DFT results

## CuZn<sub>3</sub>InS<sub>5</sub> (C222<sub>1</sub>, No. 20)
DD-r2SCANH with spin-orbit coupling results
calculated energy gap: 2.51 eV

## ErBiW<sub>2</sub>O<sub>9</sub> (Pnma, No. 62)
PBE0 results
remark: 4f levels left out
calculated energy gap: 4.99 eV

## Hf<sub>4</sub>GeC<sub>2</sub>P (P-6m2, No. 187), (11-20) slab, film 5.0 angstroms in thickness
HSE results
calculated energy gap: 0.00 eV

## Rb<sub>3</sub>Na<sub>6</sub>SbAs<sub>2</sub>O<sub>12</sub> (I222, No. 23)
HSE results
calculated energy gap: 4.80 eV

## ZrPtSn (P6<sub>3</sub>mc, No. 186)
r²SCAN results
calculated energy gap: 0.00 eV

## TiFe2Ge (Fm-3m), on the lattice of HfFe2Ge
mBJ results
remark: doubtful: the cells may be in different spin or electronic states, so their differences needn't come from the stated change
calculated energy gap: 0.00 eV

## vanadium diphosphide (C2/m, No. 12)
r²SCAN results
calculated energy gap: 0.00 eV

## K<sub>2</sub>PdBr<sub>2</sub>Cl<sub>2</sub> (Cmmm, No. 65)
r2SCAN+rVV10 results
calculated energy gap: 1.36 eV

## beta-rhenium tetrachloride
HSE results
calculated energy gap: 2.40 eV

## Nb<sub>3</sub>AsS<sub>3</sub> (P6<sub>3</sub>/m, No. 176)
HSE results
calculated energy gap: 0.00 eV

## C<sub>4</sub>H<sub>16</sub>Cl<sub>6</sub>N<sub>2</sub>Sn (Pnnm, No. 58)
HSE results
calculated energy gap: 4.28 eV

## Sr<sub>3</sub>SiO (Imma, No. 74)
LDA (VWN) results
remark: doubtful: the gap is so narrow that the bands may be crossed or inverted
calculated energy gap: 0.04 eV
expt.: Sr3SiO (Pnma): optical gap 0.84 eV (from a Tauc plot for a direct gap, at room temperature, by diffuse reflectance, on a pressed powder)